Calculated properties

When LaY3Lu4O12 in Pm is calculated with HSEsol, the strong-absorption onset (α = 10 μm⁻¹) is 6.535 eV, the R at 589 nm is 11.99 %, the real part of the complex refractive index at 589 nm is 2.059, the k (589 nm) is 0.000, the real part of the complex refractive index at 193 nm is 2.796 and the k (193 nm) is 0.034. When trigonal LaCaRbCl6 in P-31c is calculated with r²SCAN+rVV10, the average atomic basin volume of rubidium from Bader analysis is 29.2 Å³, the average atomic basin volume of calcium from Bader analysis is 13.1 Å³, the average atomic basin volume of lanthanum from Bader analysis is 21.0 Å³ and the average atomic basin volume of chlorine from Bader analysis is 38.0 Å³. We ran r²SCAN on CaYCu4 in Imm2 and found that its absorption cross section per unit volume of a small sphere in water from 400 to 700 nm is 23 μm²/μm³ and its absorption cross section per unit volume of a small sphere in water from 700 to 1350 nm is 4.7 μm²/μm³. We ran r²SCAN on rhombohedral Ni4MgP2 in R-3m and found that its spectral position of the reflectivity minimum is 720 nm and its reflectivity at the bottom of the spectral dip is 46 %. When positive charge carriers (holes) in hexagonal ZnMg8N6 in P6_3/mcm is calculated with HSE06 + spin-orbit coupling, the Seebeck coefficient at 900 K and a carrier concentration of 1e+18 cm⁻³ is 784 uV/K, the Seebeck coefficient at 900 K and a carrier concentration of 1e+19 cm⁻³ is 585 uV/K, the Seebeck coefficient at 900 K and a carrier concentration of 1e+20 cm⁻³ is 387 uV/K and the Seebeck coefficient at 900 K and a carrier concentration of 1e+21 cm⁻³ is 188 uV/K. We ran GGA-PBEsol on P substituting for Se in Rb2Cd2OSe2 in C2/m (1 in 8) (remark: doubtful) and found that its ΔE_sub is 2.41 eV. When Pd2GeO6 in Pnnm is calculated with r²SCAN, the energy above the convex hull is 47 meV/atom, the energy of cohesion is 4.09 eV/atom and the density ρ is 6.78 g cm⁻³. We ran r²SCAN on tetragonal SnTaHf(001) surface in I4/mmm (Hf-terminated, with Sn beneath) and found that its surface energy per unit area is 1.15 J/m². We ran GFN1-xTB (tight binding) on trigonal B4NP3 in P3m1 and found that its softest optical mode frequency at q = 0 (negative if unstable) is 153.9 1/cm. When cubic KNbO3 (potassium niobate) in Pm-3m is calculated with B3LYP, the formation energy from the elements is -2.76 eV/atom. In the lab, KNbO3 (orthorhombic perovskite, Amm2) shows a formation enthalpy of -1336 kJ/mol (powder, 298 K, oxide melt solution calorimetry with thermochemical cycle). When manganese replacing titanium (MnTi) in tetragonal AlPtRuTi in P4mm (1/8 substitution) is calculated with GGA-PBEsol, the cell parameter a is 3.114 angstrom, the lattice constant c is 5.847 angstrom, the mean dopant–neighbour distance over the 14 closest atoms is 2.820 angstrom and the volume change per atom is -0.550 %. When Ir4Si5(100) (P2_1/m) deposited on tristrontium silicate (101) (P4/ncc) is calculated with r²SCAN+rVV10 (remark: this method failed a lab check: work of separation), the work per unit area to separate the interface into two free surfaces is 1.66 J/m². When Rb2NpBr2Cl4 in I4/mmm is calculated with r²SCAN+U, the normalized first moment of the occupied Br 4p projected density of states about the VBM is -1.12 eV, the per-atom electron population of the occupied Cl(3p) states is 5.4 and the normalized first moment of the occupied Cl 3p projected density of states about the VBM is -1.68 eV. When trigonal CrCdTlBr6 in P312 is calculated with PBEsol+DMFT, the largest local d moment surviving at long times in the paramagnet is 3.149 Bohr magnetons and the instantaneous d-shell moment (maximum over sites) is 3.324 Bohr magnetons. We ran GGA-PBEsol on monoclinic CuNiCo2 in P2_1/m and found that its magnetic moment per atom is 0.92 μB/atom. We ran r²SCAN on Ca2Ir2InSn3 in Cm and found that its absorption cross section per unit volume of a small sphere in water from 400 to 700 nm is 17 μm²/μm³ and its absorption cross section per unit volume of a small sphere in water from 700 to 1350 nm is 6.9 μm²/μm³.